[experimental] Y6WO12 (R-3, hexagonal axes, 57 atoms per cell, diffraction): unit cell volume = 768.4 Å³
[experimental] UAlNi4 (UNi5 type (AuBe5 type), cubic, F-43m, Z = 4, X-ray diffraction): unit cell volume = 315.8 Å³